Calculated properties

RPA@r2SCAN run on CuSi (space group F-43m, #216) finished: heat of formation = 0.80 eV/atom
r2SCAN+rVV10 run on C7H12AlBCl6N2 (space group P21, #4) finished: heat of formation = -0.55 eV/atom
r2SCAN run on ZnAl4ON4 (space group R3m) finished: heat of formation = -1.63 eV/atom
r2SCAN run on CuLa2S4 (space group P21/c, #14) finished: heat of formation = -1.90 eV/atom
r2SCAN+rVV10 run on LaAgTlCl5 (space group C2/c, #15) finished: heat of formation = -1.81 eV/atom
PBEsol run on Sr2As2O2S3 (space group C2/m) finished: heat of formation = -1.52 eV/atom
RPBE run on thenardite (Na2SO4) (space group Fddd) finished: heat of formation = -1.67 eV/atom; vs lab value: formation enthalpy = -1387.1 kJ/mol (orthorhombic, 298 K)
LAK run on AlCuY (space group P-62m, #189) finished: heat of formation = -0.47 eV/atom
r2SCAN run on AlCaAs (space group Pnma, #62) finished: heat of formation = -0.90 eV/atom
r2SCAN run on La4Pd3Zn (space group Pmm2) finished: heat of formation = -0.70 eV/atom
r2SCAN run on MgK2Si4O10 (space group P-1, #2) finished: heat of formation = -2.91 eV/atom
r2SCAN run on Co12Zr2B7 (space group P-6, #174) finished: heat of formation = -0.30 eV/atom
r2SCAN+rVV10 run on Fe2RuPdP4 (space group Pm) finished: heat of formation = -0.46 eV/atom
r2SCAN run on SnZn4Mg (space group F-43m, #216) finished: heat of formation = 0.04 eV/atom
r2SCAN run on Cs2KMnF6 (space group Fm-3m) finished: heat of formation = -3.04 eV/atom
AM05 run on Li4BaSb2 (space group R-3m, #166) (remark: doubtful: it includes the strain energy of another functional's geometry) finished: heat of formation = -0.76 eV/atom
OFR2 run on Pt3Al3Ti2 (space group R-3m, #166), superlattice, 2/2 stacking (remark: doubtful: it includes the strain energy of another functional's geometry) finished: heat of formation = -0.73 eV/atom
r2SCAN run on YScIrPd (space group F-43m) finished: heat of formation = -0.94 eV/atom
r2SCAN run on ZrMn2 (space group Fd-3m) finished: heat of formation = 0.00 eV/atom; vs lab value: ZrMn2 (P63/mmc): formation enthalpy = -66.6 kJ/mol (high-temperature drop calorimetry)
r2SCAN+rVV10 run on SnCs3Cl7 (space group P4/mbm, #127) finished: heat of formation = -1.93 eV/atom
OFR2 run on Hf5C4O (space group Immm, #71) finished: heat of formation = -1.50 eV/atom
r2SCAN+rVV10 run on BeAu2O4HF (space group Cmcm, #63) finished: heat of formation = -1.17 eV/atom
vdW-DF3-opt2 run on Hg2Mo3I8 (space group P-1) finished: heat of formation = -0.29 eV/atom
r2SCAN+U run on Zn0.5Ni0.5Cr2O4 (space group Fd-3m, #227), random alloy finished: heat of formation = -2.14 eV/atom